[r²SCAN shifted to the HSE06 gap] barium titanium sulfide (BaTiS3) (Cmc21): refractive index at 589 nm (along a) = 2.99, refractive index at 589 nm (along b) = 2.95, refractive index at 589 nm (along c) = 2.39 [measured: BaTiS3 (P63/mmc): refractive index 2.61 (in the basal plane, polarised FTIR with ellipsometry), refractive index 3.37 (along c, polarised FTIR with ellipsometry)]
[r²SCAN shifted to the HSE06 gap] NaCuZrSeS2 (Cmcm): refractive index at 589 nm (along a) = 3.25, refractive index at 589 nm (along b) = 2.71, refractive index at 589 nm (along c) = 3.91
[r²SCAN+rVV10 shifted to the HSE06 gap] NaAlTe2 (I-42d): refractive index at 589 nm (across c) = 2.57, refractive index at 589 nm (along c) = 2.49
[r²SCAN shifted to the HSE06 gap] Mg2VN3 (C2/c): refractive index at 589 nm (perpendicular to the bc plane) = 2.77, refractive index at 589 nm (along b) = 2.98, refractive index at 589 nm (along c) = 3.84
[r²SCAN+rVV10 shifted to the HSE06 gap] Cs3Ce2TbS6 (C2/m): refractive index at 589 nm (perpendicular to the ab plane) = 2.02, refractive index at 589 nm (along a) = 2.09, refractive index at 589 nm (along b) = 2.09
[r²SCAN+rVV10 shifted to the HSE06 gap] TlHgBrF2 (P21/m): refractive index at 589 nm (along b) = 2.10, refractive index at 589 nm (at 40° from a) = 2.15, refractive index at 589 nm (at 25° from c) = 2.27
[r²SCAN shifted to the HSE06 gap] Na2ZnTi3O8 (R3m): refractive index at 589 nm (across c) = 2.16, refractive index at 589 nm (along c) = 1.89
[r²SCAN shifted to the HSE06 gap] Li2AgGeF8 (Cmmm): refractive index at 589 nm (along a) = 1.95, refractive index at 589 nm (along b) = 1.47, refractive index at 589 nm (along c) = 1.52